Within DFT (r2SCAN), TiFeAs (Pnma) is found to have a magnetic moment of 0.00 Bohr magnetons per atom. Within r2SCAN+rVV10, PtTe5 (P21/m) is found to have a magnetic moment of 0.00 Bohr magnetons per atom. Pu(BF4)3 (P63/m) was studied in DFT (r2SCAN), where its magnetic moment equals 0.31 Bohr magnetons per atom. Sr3Cd3Sb4 (I-43d) was studied in DFT (r2SCAN), where its magnetic moment equals 0.00 Bohr magnetons per atom. Ba8Sn2Ge (C2/m) was studied in DFT (r2SCAN), where its magnetic moment equals 0.35 Bohr magnetons per atom. ScPuO3 (Pnma) was studied in DFT (r2SCAN), where its magnetic moment equals 1.00 Bohr magnetons per atom. Within r2SCAN+rVV10, Tl2CeAcS4 (P2/m) is found to have a magnetic moment of 0.12 Bohr magnetons per atom. Rb2PbNiF6 (Fm-3m) was studied in r2SCAN+U, where its magnetic moment equals 0.00 Bohr magnetons per atom. Within DFT (r2SCAN), Mn3Cr9S16 (R3m) is found to have a magnetic moment of 1.18 Bohr magnetons per atom. NaInTe2 (Ibam) was studied in hybrid DFT (HSE06), where its magnetic moment equals 0.00 Bohr magnetons per atom. Within DFT (r2SCAN), URhSi (Pnma) is found to have a magnetic moment of 0.00 Bohr magnetons per atom. Measurements on it find a saturation moment per atom of 0.1667 μB (single crystal, 1.5 K, magnetization). Within DFT (r2SCAN), BaFe2OS2 (Pmmn) is found to have a magnetic moment of 0.00 Bohr magnetons per atom. Na2YInSe4 (P2/c) was studied in DFT (r2SCAN), where its magnetic moment equals 0.00 Bohr magnetons per atom. pyroxmangite (MnSiO3) (P-1) was studied in r2SCAN+U (remark: the magnetic order is undecided), where its magnetic moment equals 0.00 Bohr magnetons per atom. Li14Mn2O9 (P-3) was studied in PBEsol+U, where its magnetic moment equals 0.40 Bohr magnetons per atom. LuSb3O6 (R-3) was studied in r2SCANh, where its magnetic moment equals 0.00 Bohr magnetons per atom. Within HLE17, KCdCrBr6 (P312) (+1% biaxial strain in the (0001) plane, other dimensions held) is found to have a magnetic moment of 0.33 Bohr magnetons per atom. Within r2SCAN+U, Na5V7O14 (P1) is found to have a magnetic moment of 0.46 Bohr magnetons per atom. Within hybrid DFT (HSE06), Mn2CoSn3 (Cmmm) is found to have a magnetic moment of 1.59 Bohr magnetons per atom. Within DFT (r2SCAN), Hg2VO3 (P-1) is found to have a magnetic moment of 0.00 Bohr magnetons per atom. TaFeNiGa (I-4m2) was studied in DFT (PBEsol), where its magnetic moment equals 0.35 Bohr magnetons per atom. Within DFT (r2SCAN), Sr3Co(CN)3 (P63/m) is found to have a magnetic moment of 0.00 Bohr magnetons per atom. Within rev-vdW-DF2, Ba4GaO (P21/m) is found to have a magnetic moment of 0.00 Bohr magnetons per atom. Within r2SCAN+U+rVV10, Cs2CuBr2Cl2 (Cmce) is found to have a magnetic moment of 0.14 Bohr magnetons per atom. Within DFT (PBEsol), SrTiF5 (C2/c) (at 6 GPa) is found to have a magnetic moment of 0.14 Bohr magnetons per atom. Within DFT (r2SCAN), Ca3Ce2NpN6 (C2/m) is found to have a magnetic moment of 0.25 Bohr magnetons per atom. Within DFT (r2SCAN), Sc11Ru4 (Fm-3m) is found to have a magnetic moment of 0.00 Bohr magnetons per atom. RhC2O5 (P21/c) was studied in r2SCAN+rVV10, where its magnetic moment equals 0.00 Bohr magnetons per atom. NbVS3 (P-3) was studied in r2SCAN+rVV10, where its magnetic moment equals 0.00 Bohr magnetons per atom. InTi4NbO4Te2 (P4/mmm) was studied in DFT (PBEsol), where its magnetic moment equals 0.00 Bohr magnetons per atom. Within WC, UPt2Sn (P63/mmc) is found to have a magnetic moment of 0.35 Bohr magnetons per atom. Within r2SCAN+rVV10, InAl4N5 (P21) is found to have a magnetic moment of 0.00 Bohr magnetons per atom.